HfGaSn (Cmcm) / r²SCAN / ħω_p: 4.93 eV / rms Fermi velocity ⟨v_F²⟩^(1/2): 6.52 ×10⁵ m/s / λ × ρ_0: 14.2 ×10⁻¹⁶ Ω m² / smallest principal plasma frequency: 4.27 eV / maximum plasma energy ħω_p: 5.73 eV / product of resistivity and electron mean free path along the most favourable axis: 10.7 ×10⁻¹⁶ Ω m²
Ta₂Nb₂SiP₇ (P1) / r²SCAN / density of states within about 0.4 eV of the Fermi energy: 0.309 states/eV per atom
NaRuO₂ (C2/m) / r²SCAN / average spin moment m_s per Ru site including the moments it induces: 1 μ_B
KLaTeSe (R3m) / r²SCAN+rVV10 / E above hull: 11 meV per atom / cohesive energy of the solid: 4.50 eV/atom / volumetric mass density: 4.57 g/cm^3 / E_form (SOC): -1.907 eV/atom
tungsten telluride (P6̄m2) / r²SCAN + spin-orbit coupling (remark: The undoped crystal's own electrons and holes change the coefficient by 10 μV/K or more up to 10¹⁹ per cm³ at 900 K, and the second set's often at heavier doping and lower temperature too. Those values hang on the gap, and on giving electrons and holes the same relaxation time. r2SCAN usually makes a gap too narrow) / intrinsic Seebeck coefficient along the a axis at 600 K: -28 uV/K / intrinsic Seebeck coefficient along the a axis at 900 K: -53 uV/K
Sc₂Co₂Ga (Immm) / r²SCAN / number of 3d electrons per scandium atom in filled states: 1.9 / barycentre of the filled part of the Sc 3d band referenced to the Fermi energy: -1.87 eV / number of 3d electrons per cobalt atom in filled states: 7.9 / barycentre of the filled part of the Co 3d band referenced to the Fermi energy: -1.80 eV / number of 4s electrons per gallium atom in filled states: 1.3 / barycentre of the filled part of the Ga 4s band referenced to the Fermi energy: -7.00 eV
LiAcPt₂Ge₂ (P3̄m1) / r²SCAN / 450 nm reflectance: 38 % / 550 nm reflectance: 53 % / 633 nm reflectance: 59 % / 650 nm reflectance: 59 %
I4/mmm Sr2TiO4(001) on Fm-3m BaTe(100) / r²SCAN+rVV10 / separation work: 0.46 J/m2 / shortest distance across the interface: 2.64 Å / interfacial dipole shift: -1.01 eV
Y6SeO12 (R-3) / r²SCAN / specific isochoric heat capacity c_v at T = 298 K: 0.457 J g⁻¹ K⁻¹
KBiSnBr₆ (P4₂nm) / r²SCAN+rVV10 / enthalpy of formation: -1.04 eV/atom
KBaB₅O₉ (P2₁/c) / r²SCAN / volume per atom: 12.6 A^3/atom [measured: volume = 12.29 Å³/atom (296 K, diffraction)]
La₂MnIr₄As₃ (P4̄m2) / r²SCAN / logarithmic derivative of the magnetic moment with respect to volume: 0.77 / bulk modulus B: 161 GPa
Fe₂Co₅ (R3̄m), keeping the Ru₂Co₅ lattice / r²SCAN / average distance from each atom to its closest neighbor: 2.528 Å / mean distance between the iron site and the 12 closest atoms: 2.582 Å
tetragonal strontium hafnium oxide, Mn dopant on a Hf site, 1/6 substitution / r²SCAN / total spin moment per cell: 3 μ_B / largest on-site spin moment: 2.644 μ_B
NbMnGaC (P-3m1) / r²SCAN (remark: metallic, and in good metals electrons carry most of the heat) / Pugh's ratio B/G: 1.56 / longitudinal sound velocity: 6.46 km s⁻¹ / shear wave velocity: 3.80 km s⁻¹ / v_m: 4.21 km s⁻¹ / Debye characteristic temperature: 533 K / minimum lattice thermal conductivity: 1.4 W/(m K)
Cr₃FeAs₄ (P2/m) / r²SCAN / total magnetic moment per atom: 0.81 μB per atom
PrMgSn (I4/mmm) / r²SCAN / shear modulus G: 39.0 GPa / Young's modulus E: 95.1 GPa / ν: 0.22 / volumetric mass density: 5.63 g/cm^3 / bulk modulus B: 56.3 GPa / A^U: 0.67
Rb₄PaU₃S₈ (R3̄m) / r²SCAN+rVV10 / cohesive energy of the solid: 5.05 eV/atom / volumetric mass density: 5.77 g/cm^3 / E_form (SOC): -1.731 eV/atom
rutile-type manganese difluoride, using the r2SCAN+U-optimized structure / G0W0@r²SCAN+U / calculated direct band gap: 6.55 eV [measured: band gap = 9.0 eV (rutile)]
a-Si₀.₂₃C₀.₂N₀.₃₁H₀.₂₆ (2.621 g/cc) / r²SCAN+rVV10 (remark: a learned potential made the glass) / pressure (p): 3.9 GPa
Cu2SiO3 (Cmc21) / r²SCAN + spin-orbit coupling / n_i(900 K): 9.6e+15 per cm³
Ru₆CuRhAl₁₆ (C2/m), +2% (001) biaxial strain / r²SCAN / density of states within about 0.4 eV of the Fermi energy: 0.240 states/eV per atom / strain-induced change in total energy: 8.972 meV per atom / average of the two in-plane principal stresses (tension taken as positive): 5.138 GPa
Na₂LiTaS₄ (P4̄2m) / DSH / calculated max. energy gap near E_F: 6.133 eV / calculated ε(lowest unoccupied) − ε(highest occupied): 6.133 eV
double perovskite Ca₂InSbO₆ / r²SCAN / average QTAIM atomic volume of Ca: 11.6 Å³ / average QTAIM atomic volume of In: 11.3 Å³ / average QTAIM atomic volume of Sb: 8.8 Å³ / average QTAIM atomic volume of O: 13.6 Å³